DFT results

formula	symmetry	observed	theory	incompressibility [GPa]
Y6P2SeS3	C2/m	-	DFT (r2SCAN)	91
K2PtH4	#136	-	DFT (r2SCAN)	18
CaFe4B4	#86	-	DFT (r2SCAN)	157
BaPt6B2	#191	-	DFT (r2SCAN)	163
YSc4N4	#87	-	DFT (PBEsol)	162
Cu2CoGeS4	I-42m	-	DFT (r2SCAN)	84
Hf2Si2TeSe	#99	-	DFT (r2SCAN)	51
zinc blende BeTe	-	bulk modulus 66.8 GPa	BEEF-vdW	57
Se6S2	#14	-	DFT (r2SCAN)	6
Hg5Te4Se	R3m	-	r²SCAN+rVV10	45
KScO2	R-3m	-	r²SCAN+rVV10	113
Ti6AuIn	#200	-	DFT (r2SCAN)	125
HfFeSi	#189	-	DFT (r2SCAN)	156
VP4	#15	-	DFT (r2SCAN)	83
CaSnSeTe	Pmm2	-	SevenNet-0 (machine-learned potential)	28
Ti4Fe8GeSi3	#166	-	DFT (r2SCAN)	246
CsBeH3	#12	-	DFT (r2SCAN)	13
Cs2LiInBi2	Ibam	-	r²SCAN+rVV10	17
MgZrPd2Sb2	#122	-	DFT (r2SCAN)	108
ThSb	#225	bulk modulus 84 GPa (high-pressure X-ray diffraction)	r²SCAN+rVV10	87
ScPt6Ga	#123	-	DFT (r2SCAN)	229
HfRhGe	P-62m	-	DFT (r2SCAN)	192
TaNb3Ru2Si4	#8	-	PET-OMat-S (machine-learned potential)	203
Sr7In3O2	Cmmm	-	DFT (r2SCAN)	40
HfZr4	#74	-	DFT (r2SCAN)	98
Li2Pb2Se3	#12	-	DFT (PBEsol)	23
SrZnOS	#186	-	DFT (PBEsol)	70
NaBiTi2O6	P4mm	-	HISS	72
Hf4NbC5	#166	-	DFT (PBEsol)	263
MnFeIr6	P4/mmm	-	DFT (r2SCAN)	295
BaSr2MgSi2O8	#164	-	DFT (r2SCAN)	110
YAlTeO6	P-31c	-	DFT (r2SCAN)	166